FeGa₂S₄ (iron gallium sulfide) [P-3m1], spins alternating (0001) planes; SOGGA11; max. atomic spin moment ms 3.311 μ_B
ordered Mg₀.₅Zn₀.₅Se₀.₅S₀.₅ [P3m1], conduction electrons; r²SCAN with spin–orbit coupling; S at carrier concentration 1e+18 cm⁻³ and T = 300 K -293 μV K⁻¹; S at carrier concentration 1e+19 cm⁻³ and T = 300 K -120 μV K⁻¹; S at carrier concentration 1e+20 cm⁻³ and T = 300 K -32 μV K⁻¹
O₂Sc₂Se [P-3m1]; LC-ωPBE (remark: without LO-TO splitting); highest Γ-point phonon frequency 537 cm⁻¹
Bi₃Ga₇P₃Sb [R3m]; SevenNet-l3i5 (machine-learned potential); minimum optical phonon frequency ω_min at the Γ point (imaginary modes negative) 20.50 cm⁻¹
CaGeO3 [I41/a]; HSE06; volume per atom 12 Å³/atom; vs experimental value: CaGeO3 (Pnma): volume 10.32 Å³/atom (diffraction)
As₃C₃Cr₂Ta₄ [C2/c]; r2SCAN; volume per atom 14 Å³/atom
intermetallic Ca₂Zn₆Ga [P-3m1]; r2SCAN; electronic DOS at the Fermi energy 0.34 per eV per atom
CaPt2GaGe [P4/nmm]; r2SCAN; shortest Pt–Ga distance 2.48 angstrom; shortest Pt–Ge distance 2.51 angstrom; shortest Ca–Pt distance 3.23 angstrom
Ti₃Mn₃N (titanium manganese nitride) [Fd-3m]; PBEsol; largest local moment 0.47 μ_B; μ_0M_s 0.00 T; spin polarization ratio at the Fermi energy (absolute value) 0.00 %; energy gain of the FM state over the most stable alternative spin configuration -4 meV per magnetic atom
Cu₂GeS₂Te(110) [Imm2], top layer half a plane of Te, then Cu, from the bulk band edges; HSE06; surface ionization potential 5.7 eV
intermetallic Nb₆MoRh [Pmmm]; MACE-MPA-0 (machine-learned potential); K0 226 GPa
CaCsN₃O₆ [R3], conduction electrons; r²SCAN with spin–orbit coupling (remark: The electrons are so heavy that they may hop rather than move in bands, which the calculation assumes); S at carrier concentration 1e+18 cm⁻³ and T = 600 K -826 μV K⁻¹; S at carrier concentration 1e+19 cm⁻³ and T = 600 K -628 μV K⁻¹; S at carrier concentration 1e+20 cm⁻³ and T = 600 K -430 μV K⁻¹; S at carrier concentration 1e+21 cm⁻³ and T = 600 K -232 μV K⁻¹